Calculated properties

Within r²SCAN, HfRuB4 in Cmmm is found to have an unscreened free-carrier plasma energy ħω_p of 4.28 eV, a minimum principal-axis bare plasma energy ħω_p,min of 3.79 eV, an energy of the lowest plasmon mode of 23.14 eV, a percentage of solar radiation absorbed by an opaque slab of 46 %, a VLT (10 nm film) of 24 % and a spectral extent of optical hyperbolicity of 0.00 eV.
LaY3Cr4O12 in Pm was studied in r2SCAN+U, where its closest Cr–O contact distance equals 1.96 angstrom, its closest Y–O contact distance equals 2.24 angstrom and its closest La–O contact distance equals 2.36 angstrom.
Within r2SCAN+rVV10, R-3m KHoS2(0001) on Pm-3m BaSnO3(100), fit 3 is found to have a work of interfacial separation of 0.710 J m-2, a shortest interatomic distance across the interface of 2.70 angstrom and an interface dipole Δ of -2.41 eV.
Within HSE06 + SOC, Ca2SnTe3 in Immm is found to have a S_undoped(900 K) of -313 μV/K.
orthorhombic Lu2W3O12 was studied in HSE, where its computed direct gap Eg^dir equals 6.29 eV.
Within r2SCAN+rVV10 with HSE06 band edges, a H(i) center in K2Mg2AsP in P4mm (in the growth that favours it most) (remark: further charges may be stable) is found to have a defect formation energy of the +1 charge state for EF at the valence band edge of 0.34 eV and a defect formation energy of the -1 charge state for EF at the valence band edge of 3.22 eV.
Nb2Rh4Zn3 in C2/m was studied in r²SCAN, where its average imaginary part of the interband relative permittivity (800–2500 nm) equals 35.
When ZnSeO3 (Pbca) is measured, a = 6.225, b = 11.976, c = 7.188 Å (diffraction, on the paper's own axes). Within HSE06+D3, ZnSeO3 in Pbca is found to have an a of 6.172 angstrom, a unit-cell parameter b of 11.970 angstrom and a lattice constant c of 7.130 angstrom.
KBa2V2F11 in C2/m was studied in r2SCAN+U, where its E above hull equals 34 meV/atom and its volumetric mass density equals 3.86 g/cc.
Within r2SCAN+rVV10, Ca3AsBr3 in Pm-3m (at 300 K) is found to have a phonon frequency at 50% of cumulative κ_lat (grain size 100 nm) of 102 cm⁻¹ and a phonon frequency at 90% of cumulative κ_lat (grain size 100 nm) of 174 cm⁻¹.
Within r2SCAN+U, MgMnGeO4 in Imma is found to have a number of electrons in occupied 3d states per Mn atom of 5.2, a barycentre of the filled part of the Mn 3d band referenced to the valence band edge Ev of -2.88 eV, a number of electrons in occupied 4s states per Ge atom of 0.6, a barycentre of the filled part of the Ge 4s band referenced to the valence band edge Ev of -9.58 eV, a number of electrons in occupied 4p states per Ge atom of 0.9 and a barycentre of the filled part of the Ge 4p band referenced to the valence band edge Ev of -6.76 eV.
KHf4S8 in R-3m was studied in r2SCAN+rVV10, where its formation energy per atom equals -1.83 eV atom⁻¹.
Within r2SCAN+D3(BJ), NS3F in Pc (remark: doubtful) is found to have a directionally averaged hole effective mass (harmonic mean) of 1.982 mₑ.
Within r2SCAN+U+rVV10, NiBr2 in R-3m is found to have a VB1–VB2 splitting in the spin channel of the VBM of 0.00 eV.
Within r²SCAN, TmNiBi in F-43m (at 600 K) is found to have a median mean free path of heat-carrying phonons of 19 nm, a median velocity of the phonons responsible for heat conduction of 2.1 km s⁻¹ and a median τph (heat carriers) of 8.1 ps.
amorphous Ge28Sb10Se62 was studied in r2SCAN with HSE06's shift (remark: a learned potential made the glass), where its n at 1550 nm equals 2.768.